Q: What does r2SCAN give for holmium aluminum garnet (Ho3Al5O12)?
A: The oxygen electric field gradient (V_zz) is 2.55 ×10²¹ V/m², the oxygen electric field gradient (EFG) asymmetry parameter is 0.92, the magnitude of C_Q(O) is 1.58 MHz and the highest O NQR frequency is 0.423 MHz.

Q: What does r2SCAN give for Y6GaSe2S3 (space group C2/m)?
A: The σ_abs/V for a small spherical nanoparticle in water at λ = 400–700 nm is 26 μm²/μm³ and the σ_abs/V for a small spherical nanoparticle in water at λ = 700–1350 nm is 14 μm²/μm³.

Q: What does r2SCAN with HSE06 band edges give for Al incorporated on the Sn sublattice (Al_Sn) in Sr6SnO8 (space group Fm-3m) (remark: further charges may be stable)?
A: The unpaired electron count at charge 0 is 1 and the unpaired electron count at charge -1 is 0.00.

Q: What does r2SCAN+rVV10 give for hexagonal tungsten disulfide (0001) on a trigonal SrMg2Bi2(0001) substrate?
A: The work per unit area to separate the interface into two free surfaces is 0.386 J m-2, the d_min (film–substrate) is 2.79 Å and the interface dipole Δ is 0.261 eV.

Q: What does WC give for α-NiMoO4?
A: The maximum spin magnetic moment on a single atom is 1.515 μB.
In experiments on NiMoO4 (C2/m), the ordered moment is 1.45 μB (for Ni, 1.5 K, neutron powder diffraction).

Q: What does r2SCAN give for Ru incorporated on the Nb site (Ru_Nb) in amorphous Nb2O5 (average over sites) (remark: the same calculation in HSE06 failed its lab check; a learned potential made the glass)?
A: The donor level (+/0) above E_v is 1.31 eV, the acceptor ionization energy (0/−) is 2.04 eV, the double acceptor level (−/2−) above E_v is 2.53 eV, the triple acceptor level (2−/3−) above E_v is 2.80 eV and the transition level (0/2−) above E_v is 2.29 eV.

Q: What does r2SCAN+rVV10 give for amorphous Si68Al26Ca6 oxynitride with 45% N (remark: a learned potential made the glass)?
A: The vibrational specific heat (harmonic, T = 500 K) is 0.963 J g⁻¹ K⁻¹ and the vibrational specific heat (harmonic, T = 600 K) is 1.03 J g⁻¹ K⁻¹.

Q: What does r2SCAN+rVV10 shifted to the HSE06 gap give for Tl3Bi2NpSe6 (space group C2/m)?
A: The refractive index extrapolated to infinite wavelength is 3.41, the clamped-ion dielectric permittivity ε(∞) is 11.6, the n(589 nm) is 4.15, the long-wavelength birefringence is 0.059, the optical anisotropy Δn (589 nm) is 0.180 and the energy at which direct absorption first reaches 1 per micrometre is 1.52 eV.

Q: What does r2SCAN+U give for Li5Mn6O12 (space group P1)?
A: The average atomic basin volume of lithium from Bader analysis is 3.0 Å^3, the average atomic basin volume of manganese from Bader analysis is 7.7 Å^3 and the average atomic basin volume of oxygen from Bader analysis is 13.2 Å^3.

Task: estimate the a fit to the RPA's screening (on r2SCAN's bands) result for LiSrP (space group P-6m2).
Answer: reciprocal screening length 1.18 Å⁻¹

Q: What does HSE06 give for Ca2La4Pd5Pt (space group I4/mmm)?
A: The calculated band-gap energy is 0.0 eV.

Task: estimate the r2SCAN result for BaSnSi2O6 (space group Cmcm) (evaluated at temperature T = 300 K).
Answer: median mean free path (MFP) of heat-conducting phonons 23 nm, v_median of heat-carrying phonons 2.7 km s⁻¹ and median phonon lifetime (heat-carrying modes) 7.7 ps

Q: What does PBEsol give for SrPdP (space group P-6m2)?
A: The cell volume per atom is 21 Å^3/atom.

Task: estimate the r2SCAN result for AgAlS2 (space group P42/m).
Answer: elastic stiffness constant C33 63.65 GPa, elastic stiffness constant C44 2.93 GPa, Hill-averaged Poisson ratio 0.255, aggregate compressional wave velocity V_P 2.476 km s⁻¹, aggregate shear-wave velocity V_S 1.420 km s⁻¹ and Debye temperature (elastic) 155.8 K

Q: What does r2SCAN give for CeP6N12H4 (space group Fmm2)?
A: The magnetization M is 0.1 Bohr magnetons per atom.

Q: What does band alignment in G0W0 (on r2SCAN's bands) give for a BaBi2O4(100) slab (space group C2/m)?
A: The surface quasiparticle ionisation energy (IE) from G_0W_0 is 5.83 eV, the surface G0W0 electron affinity is 1.65 eV, the conduction-band margin for H₂ generation at pH 7 from one-shot GW is 2.37 eV, the depth of the G₀W₀ valence band maximum below the water oxidation level at pH 7 is 0.58 eV and the lower of the G0W0 driving forces for HER and OER on the most stable facet at pH 7 is 0.58 eV.

Q: What does r2SCAN+rVV10 give for AlAsS4 (space group I222)?
A: The VB1–VB2 splitting is 0.50 eV.

Task: estimate the HSE06 result for CsZnP (space group P-6m2) (-1.6% uniaxial strain along [1-100]).
Answer: mean transverse strain ε_trans 0.308 %

Task: estimate the r2SCAN result for Ca10V6O25 (space group P-6) (remark: has imaginary modes).
Answer: low-frequency dielectric constant 10

Q: What does PBEsol give for SrCdNBr (space group R-3m)?
A: The formation energy is -0.8 eV per atom.

Q: What does r2SCAN+rVV10 with HSE06 band edges give for the bismuth telluride monolayer/zirconium carbide (100) interface (remark: this method failed a lab check: a barrier's change between two contacts, against spectra)?
A: The Schottky barrier to the valence band is 1.39 eV.

Q: What does r2SCAN give for NbRu2 (space group P63/mmc) (keeping the MoRu2 lattice)?
A: The ρ × λ parallel to the c axis is 8.741 10⁻¹⁶ Ω m².

Q: What does r2SCAN give for Au2Sb3 (space group P63/mmc)?
A: The DOS near E_F (about ±0.2 eV) is 0.476 states/eV per atom, the elastic stiffness constant C11 is 83.90 GPa, the elastic stiffness constant C12 is 95.75 GPa, the elastic stiffness constant C13 is 78.64 GPa, the elastic stiffness constant C33 is 88.01 GPa and the elastic stiffness constant C44 is -18.43 GPa.

Task: estimate the r2SCAN result for Na2ZnSiS2Se2 (space group Fmm2) (-1.2% (010) biaxial strain).
Answer: lowest zone-center optical phonon frequency (negative if imaginary) 65.32 cm^-1, average high-frequency dielectric constant 4.330 and directionally averaged long-wavelength refractive index 2.081

Task: estimate the HSE06 result for Nb incorporated on the Si sublattice (Nb_Si) in Mg2Si2As3P (space group C2).
Answer: donor level (+/0) above E_v 0.68 eV, donor ionization energy (+/0) 1.15 eV, acceptor ionization energy (0/−) 1.62 eV and acceptor level (0/−) below E_c 0.21 eV

Q: What does HSE06 give for TmZnSn (space group P63/mmc) (keeping the TmZnAl lattice)?
A: The calculated band-gap energy is 0.0 eV.

Q: What does PBEsol give for CoAl (space group Pmmn)?
A: The mass density is 6.027 g cm⁻³, the nearest-neighbor distance averaged over all atoms is 2.436 Å, the lattice parameter a is 2.644 Å, the cell parameter along the b axis is 3.572 Å, the unit-cell parameter c is 5.013 Å and the Co-site bond length averaged over the 12 nearest neighbours is 2.553 Å.
Experiment gives CoAl (B2, Pm-3m) a density of 6.14 g/cm³ (from lattice parameters).

Q: What does r2SCAN+rVV10 give for Na2LuBiTe4 (space group Imma)?
A: The mass density is 6.28 g cm⁻³, the E_compound − E_competing phases is 8 meV atom⁻¹ and the E_coh is 3.49 eV per atom.

Q: What does r2SCAN give for TiCo4In (space group F-43m)?
A: The magnetization M is 1.0 Bohr magnetons per atom.

Q: What does vdW-DF-C09 give for CF4 (space group C2/c) (at 8 GPa) (remark: without LO-TO splitting)?
A: The highest-frequency Γ mode without LO–TO splitting is 1284 cm^-1.

Task: estimate the r2SCAN result for LiZr2Cd5 (space group I4/mmm).
Answer: Zr 4d PDOS at E_F (states/eV/Zr atom) 1.31 and Cd 4d PDOS at E_F (states/eV/Cd atom) 0.011

Task: estimate the r2SCAN+D3(BJ) result for Zr2TiSe3H3I3 (space group Cm).
Answer: cell volume per atom 20 Å^3/atom